DFT results

Crystal; Space group; System; observed; Functional; Remark; Result
ordered InP₀.₂₅As₀.₇₅; I4̄2m; -; -; DFT-PBEsol; -; "lowest optical phonon at the zone centre (negative if imaginary) 52.03 cm⁻¹; mean linear thermal expansion coefficient at 300 K 4.439 10⁻⁶/K; mean Grüneisen parameter at 300 K 0.545; heat capacity at constant pressure at 300 K 47.12 J/(mol K); entropy at 298.15 K 75.30 J/(mol K)"
CuPt-ordered Ga2PAs; R3m; -; GaP0.5As0.5 (alloy, F-43m): linear thermal expansion coefficient = 5.91 10⁻⁶/K (lattice constant measurements); DFT-r2SCAN; -; "lowest optical phonon at the zone centre (negative if imaginary) 74.37 cm⁻¹; mean linear thermal expansion coefficient at 300 K 5.988 10⁻⁶/K; thermal expansion coefficient across the c axis at 300 K 6.008 10⁻⁶/K; thermal expansion coefficient along the c axis at 300 K 5.949 10⁻⁶/K; mean Grüneisen parameter at 300 K 0.825; heat capacity at constant pressure at 300 K 90.36 J/(mol K)"
SrWO₄; P2/c; -; "SrWO4 (I41/a): heat capacity = 125.5 J/(mol K) (298 K); SrWO4 (scheelite, I41/a): linear thermal expansion coefficient = 27.3 10⁻⁶/K (single crystal, along c); SrWO4 (tetragonal, I41/a): standard entropy = 138 J/(mol K)"; DFT-PBEsol; -; "lowest optical phonon at the zone centre (negative if imaginary) 71.02 cm⁻¹; mean linear thermal expansion coefficient at 300 K 14.48 10⁻⁶/K; mean Grüneisen parameter at 300 K 1.487; heat capacity at constant pressure at 300 K 116.76 J/(mol K); entropy at 298.15 K 132.72 J/(mol K)"
K₃Cu₃P₂; R3̄m; -; -; PET-OMAD-S (machine-learned potential); -; "lowest optical phonon at the zone centre (negative if imaginary) 74.41 cm⁻¹; mean linear thermal expansion coefficient at 300 K 36.64 10⁻⁶/K; thermal expansion coefficient across the c axis at 300 K 54.89 10⁻⁶/K; thermal expansion coefficient along the c axis at 300 K 0.146 10⁻⁶/K; mean Grüneisen parameter at 300 K 1.766; heat capacity at constant pressure at 300 K 199.12 J/(mol K)"
WPt₃; P4/mmm; -; -; DFT-PBEsol; -; "lowest optical phonon at the zone centre (negative if imaginary) 78.30 cm⁻¹; mean linear thermal expansion coefficient at 300 K 7.335 10⁻⁶/K; mean Grüneisen parameter at 300 K 2.422; heat capacity at constant pressure at 300 K 99.80 J/(mol K); entropy at 298.15 K 152.52 J/(mol K)"
B27-TiB; -; -; linear thermal expansion coefficient = 8.6 10⁻⁶/K, standard entropy = 24.24 J/(mol K) (298 K); PET-OMAD-S (machine-learned potential); -; "lowest optical phonon at the zone centre (negative if imaginary) 252.9 cm⁻¹; mean linear thermal expansion coefficient at 300 K 6.480 10⁻⁶/K; mean Grüneisen parameter at 300 K 1.269; heat capacity at constant pressure at 300 K 35.96 J/(mol K); entropy at 298.15 K 28.08 J/(mol K)"
A15 Nb₃Os; Pm3̄n; -; -; PET-OMAD-S (machine-learned potential); -; "lowest optical phonon at the zone centre (negative if imaginary) 123.6 cm⁻¹; mean linear thermal expansion coefficient at 300 K 5.061 10⁻⁶/K; mean Grüneisen parameter at 300 K 1.349; heat capacity at constant pressure at 300 K 95.56 J/(mol K); entropy at 298.15 K 134.32 J/(mol K)"
scheelite-type ZrGeO₄; -; -; -; PET-OMAD-S (machine-learned potential); -; "lowest optical phonon at the zone centre (negative if imaginary) 158.4 cm⁻¹; mean linear thermal expansion coefficient at 300 K 4.936 10⁻⁶/K; mean Grüneisen parameter at 300 K 1.099; heat capacity at constant pressure at 300 K 109.50 J/(mol K); entropy at 298.15 K 97.20 J/(mol K)"
Ca₂Ru; Fm3̄m; -; -; DFT-PBEsol; -; "lowest optical phonon at the zone centre (negative if imaginary) 138.2 cm⁻¹; mean linear thermal expansion coefficient at 300 K 13.93 10⁻⁶/K; mean Grüneisen parameter at 300 K 1.114; heat capacity at constant pressure at 300 K 74.91 J/(mol K); entropy at 298.15 K 122.82 J/(mol K)"
ordered AlAs₀.₂₅Sb₀.₇₅; P4̄m2; -; -; DFT-PBEsol; -; "lowest optical phonon at the zone centre (negative if imaginary) 55.34 cm⁻¹; mean linear thermal expansion coefficient at 300 K 4.009 10⁻⁶/K; mean Grüneisen parameter at 300 K 0.507; heat capacity at constant pressure at 300 K 45.40 J/(mol K); entropy at 298.15 K 64.06 J/(mol K)"
B3PAsSb; P3m1; -; -; PET-OMAD-S (machine-learned potential); -; "lowest optical phonon at the zone centre (negative if imaginary) 96.14 cm⁻¹; mean linear thermal expansion coefficient at 300 K 3.478 10⁻⁶/K; thermal expansion coefficient across the c axis at 300 K 3.805 10⁻⁶/K; thermal expansion coefficient along the c axis at 300 K 2.826 10⁻⁶/K; mean Grüneisen parameter at 300 K 0.672; heat capacity at constant pressure at 300 K 103.98 J/(mol K)"
ordered In₀.₈Al₀.₂Sb; I4̄m2; -; -; DFT-PBEsol; -; "lowest optical phonon at the zone centre (negative if imaginary) 26.52 cm⁻¹; mean linear thermal expansion coefficient at 300 K 3.593 10⁻⁶/K; mean Grüneisen parameter at 300 K 0.405; heat capacity at constant pressure at 300 K 47.92 J/(mol K); entropy at 298.15 K 85.96 J/(mol K)"
ScAlTa₂O₈; Imm2; -; -; DFT-PBEsol; -; "lowest optical phonon at the zone centre (negative if imaginary) 85.45 cm⁻¹; mean electronic relative permittivity 5.064; mean linear thermal expansion coefficient at 300 K 4.562 10⁻⁶/K; mean Grüneisen parameter at 300 K 1.067; heat capacity at constant pressure at 300 K 222.5 J/(mol K); entropy at 298.15 K 209.3 J/(mol K)"
MgMoN2; P63/mmc; at 12 GPa; -; PET-OMAD-S (machine-learned potential); -; "lowest optical phonon at the zone centre (negative if imaginary) 134.8 cm⁻¹; mean linear thermal expansion coefficient at 300 K 4.077 10⁻⁶/K; thermal expansion coefficient across the c axis at 300 K 3.736 10⁻⁶/K; thermal expansion coefficient along the c axis at 300 K 4.759 10⁻⁶/K; mean Grüneisen parameter at 300 K 1.291; heat capacity at constant pressure at 300 K 64.40 J/(mol K)"
Ca₂AuP; Fm3̄m; -; -; PET-OMAD-S (machine-learned potential); -; "lowest optical phonon at the zone centre (negative if imaginary) 88.07 cm⁻¹; mean linear thermal expansion coefficient at 300 K 17.54 10⁻⁶/K; mean Grüneisen parameter at 300 K 1.682; heat capacity at constant pressure at 300 K 98.00 J/(mol K); entropy at 298.15 K 156.76 J/(mol K)"
AlVO₄; Cmcm; -; -; PET-OMAD-S (machine-learned potential); -; "lowest optical phonon at the zone centre (negative if imaginary) 191.6 cm⁻¹; mean linear thermal expansion coefficient at 300 K 6.089 10⁻⁶/K; mean Grüneisen parameter at 300 K 0.729; heat capacity at constant pressure at 300 K 103.26 J/(mol K); entropy at 298.15 K 84.36 J/(mol K)"
HfSn₃O₈; Pmmm; -; -; DFT-PBEsol; -; "lowest optical phonon at the zone centre (negative if imaginary) 67.43 cm⁻¹; mean linear thermal expansion coefficient at 300 K 2.878 10⁻⁶/K; mean Grüneisen parameter at 300 K 0.661; heat capacity at constant pressure at 300 K 227.5 J/(mol K); entropy at 298.15 K 229.1 J/(mol K)"
NbPt₃; Pm3̄m; -; -; DFT-r2SCAN; -; "lowest optical phonon at the zone centre (negative if imaginary) 101.5 cm⁻¹; mean linear thermal expansion coefficient at 300 K 9.379 10⁻⁶/K; mean Grüneisen parameter at 300 K 2.891; heat capacity at constant pressure at 300 K 102.24 J/(mol K); entropy at 298.15 K 163.44 J/(mol K)"
HfTaC₂; P4/mmm; -; HfTaC2 (alloy, Fm-3m): linear thermal expansion coefficient = 7.41 10⁻⁶/K (95.7% dense, 298 to 2273 K); PET-OMAD-S (machine-learned potential); -; "lowest optical phonon at the zone centre (negative if imaginary) 152.3 cm⁻¹; mean linear thermal expansion coefficient at 300 K 6.135 10⁻⁶/K; thermal expansion coefficient across the c axis at 300 K 6.257 10⁻⁶/K; thermal expansion coefficient along the c axis at 300 K 5.893 10⁻⁶/K; mean Grüneisen parameter at 300 K 1.834; heat capacity at constant pressure at 300 K 75.16 J/(mol K)"
TaV₂ Laves phase; Fd3̄m; -; -; DFT-PBEsol; -; "lowest optical phonon at the zone centre (negative if imaginary) 155.0 cm⁻¹; mean linear thermal expansion coefficient at 300 K 6.540 10⁻⁶/K; mean Grüneisen parameter at 300 K 1.542; heat capacity at constant pressure at 300 K 72.03 J/(mol K); entropy at 298.15 K 90.87 J/(mol K)"
ZrAl₂Ge; I4/mmm; -; -; PET-OMAD-S (machine-learned potential); -; "lowest optical phonon at the zone centre (negative if imaginary) 101.9 cm⁻¹; mean linear thermal expansion coefficient at 300 K 16.90 10⁻⁶/K; thermal expansion coefficient across the c axis at 300 K 13.37 10⁻⁶/K; thermal expansion coefficient along the c axis at 300 K 23.95 10⁻⁶/K; mean Grüneisen parameter at 300 K 2.361; heat capacity at constant pressure at 300 K 95.08 J/(mol K)"
AlB₄P₄Sb; I4̄; -; -; DFT-r2SCAN; -; "lowest optical phonon at the zone centre (negative if imaginary) 196.7 cm⁻¹; mean linear thermal expansion coefficient at 300 K 3.510 10⁻⁶/K; mean Grüneisen parameter at 300 K 0.720; heat capacity at constant pressure at 300 K 170.1 J/(mol K); entropy at 298.15 K 139.8 J/(mol K)"
ordered Ga₀.₂Al₀.₈As₀.₄Sb₀.₆; I4̄m2; -; -; PET-OMAD-S (machine-learned potential); -; "lowest optical phonon at the zone centre (negative if imaginary) 50.99 cm⁻¹; mean linear thermal expansion coefficient at 300 K 3.514 10⁻⁶/K; mean Grüneisen parameter at 300 K 0.403; heat capacity at constant pressure at 300 K 45.64 J/(mol K); entropy at 298.15 K 67.12 J/(mol K)"
PdSn2; Fm-3m; -; -; PET-OMAD-S (machine-learned potential); -; "lowest optical phonon at the zone centre (negative if imaginary) 129.7 cm⁻¹; mean linear thermal expansion coefficient at 300 K 13.86 10⁻⁶/K; mean Grüneisen parameter at 300 K 2.004; heat capacity at constant pressure at 300 K 74.82 J/(mol K); entropy at 298.15 K 131.61 J/(mol K)"
double perovskite Ba2ScTaO6; Fm-3m; -; -; PET-OMAD-S (machine-learned potential); -; "lowest optical phonon at the zone centre (negative if imaginary) 94.93 cm⁻¹; mean linear thermal expansion coefficient at 300 K 8.072 10⁻⁶/K; mean Grüneisen parameter at 300 K 1.496; heat capacity at constant pressure at 300 K 208.9 J/(mol K); entropy at 298.15 K 243.4 J/(mol K)"
VWNbRu; F4̄3m; -; -; DFT-PBEsol; -; "lowest optical phonon at the zone centre (negative if imaginary) 166.8 cm⁻¹; mean linear thermal expansion coefficient at 300 K 6.196 10⁻⁶/K; mean Grüneisen parameter at 300 K 1.827; heat capacity at constant pressure at 300 K 95.68 J/(mol K); entropy at 298.15 K 120.24 J/(mol K)"
Sc₂AlN₃; P2₁/m; -; -; PET-OMAD-S (machine-learned potential); -; "lowest optical phonon at the zone centre (negative if imaginary) 173.9 cm⁻¹; mean linear thermal expansion coefficient at 300 K 8.453 10⁻⁶/K; mean Grüneisen parameter at 300 K 1.832; heat capacity at constant pressure at 300 K 111.42 J/(mol K); entropy at 298.15 K 87.00 J/(mol K)"
NaSbN₂; R3̄m; -; -; DFT-PBEsol; doubtful; "lowest optical phonon at the zone centre (negative if imaginary) 137.5 cm⁻¹; mean linear thermal expansion coefficient at 300 K 11.49 10⁻⁶/K; thermal expansion coefficient across the c axis at 300 K 8.090 10⁻⁶/K; mean Grüneisen parameter at 300 K 1.382; heat capacity at constant pressure at 300 K 78.72 J/(mol K)"
Sc₅GaN₆; P2/m; -; -; DFT-r2SCAN; -; "lowest optical phonon at the zone centre (negative if imaginary) 98.99 cm⁻¹; mean linear thermal expansion coefficient at 300 K 8.979 10⁻⁶/K; mean Grüneisen parameter at 300 K 2.023; heat capacity at constant pressure at 300 K 232.1 J/(mol K); entropy at 298.15 K 200.3 J/(mol K)"
cristobalite-type BPO₄; -; -; linear thermal expansion coefficient = 9.4 10⁻⁶/K (powder, 298 to 1173 K, high-temperature X-ray diffraction), linear thermal expansion coefficient = 12.9 10⁻⁶/K (powder, in the basal plane, 298 to 1173 K, high-temperature X-ray diffraction); DFT-r2SCAN; -; "lowest optical phonon at the zone centre (negative if imaginary) 237.2 cm⁻¹; mean linear thermal expansion coefficient at 300 K 6.638 10⁻⁶/K; thermal expansion coefficient across the c axis at 300 K 11.14 10⁻⁶/K; mean Grüneisen parameter at 300 K 0.580; heat capacity at constant pressure at 300 K 77.64 J/(mol K); entropy at 298.15 K 61.02 J/(mol K)"
Ti₂RuRh; Fm3̄m; -; -; PET-OMAD-S (machine-learned potential); -; "lowest optical phonon at the zone centre (negative if imaginary) 169.0 cm⁻¹; mean linear thermal expansion coefficient at 300 K 9.272 10⁻⁶/K; mean Grüneisen parameter at 300 K 2.041; heat capacity at constant pressure at 300 K 94.92 J/(mol K); entropy at 298.15 K 123.96 J/(mol K)"
HfSe; P6̄m2; -; -; DFT-r2SCAN; -; "lowest optical phonon at the zone centre (negative if imaginary) 210.4 cm⁻¹; mean linear thermal expansion coefficient at 300 K 7.758 10⁻⁶/K; mean Grüneisen parameter at 300 K 1.572; heat capacity at constant pressure at 300 K 47.82 J/(mol K); entropy at 298.15 K 65.98 J/(mol K)"